compound	symmetry	system	theory	remark	result
Pt₅Ba₂Si	#107	-	r2SCAN	-	real permittivity ε′ at 633 nm 1.3; imaginary part of the dielectric constant at a wavelength of 633 nm 19
ThKRb₂F₈	#119	-	HSE06	-	calculated bandgap 0.37 eV
R-3m Bi4Se3(0001) on Pca21 HfO2(100)	-	-	r2SCAN+rVV10	-	shortest interatomic distance across the interface 3.09 angstrom; interface dipole barrier -0.57 eV
La₂Po₅O₁₃	#119	-	HSE06	-	calculated bandgap 2.54 eV
CaNi4Bi12	Im-3	-	r2SCAN+rVV10	-	EFG asymmetry (Bi) 0.40; Bi quadrupolar coupling magnitude 229 MHz; highest ν_NQR(Bi) 37.7 MHz
MgCdSeS	P3m1	-	a hybrid's calculation of manganese's light (HSE06 ΔSCF on r2SCAN+U's structure, scaled to measurement)	-	luminescence energy of divalent manganese 2.231 eV
ErNaGeO₄	#62	-	HSE06	4f levels left out	calculated bandgap 5.52 eV
Ti4V2In3N3	C2/c	-	r2SCAN	-	magnetization M 0.00 μB/atom
CuBiF₆	#12	-	r2SCAN+rVV10	-	calculated 1L band gap 1.02 eV; calculated minimum vertical band gap of the free-standing layer 1.24 eV; calculated Eg (monolayer, with SOC) 0.97 eV
CdMg₅O₆	#12	interstitial oxygen (Oᵢ)	r2SCAN with HSE06 band edges	further charges may be stable	PL FWHM (300 K, hole capture, initial charge -1) 0.90 eV
Re₂O₁₃S₂	#57	-	HSE06	-	calculated 1L band gap 3.72 eV
Mo₂Sr₅N₇	#2	-	r2SCAN	-	αh 5.35; hole polaron binding energy 246 meV; average ħω_LO 42 meV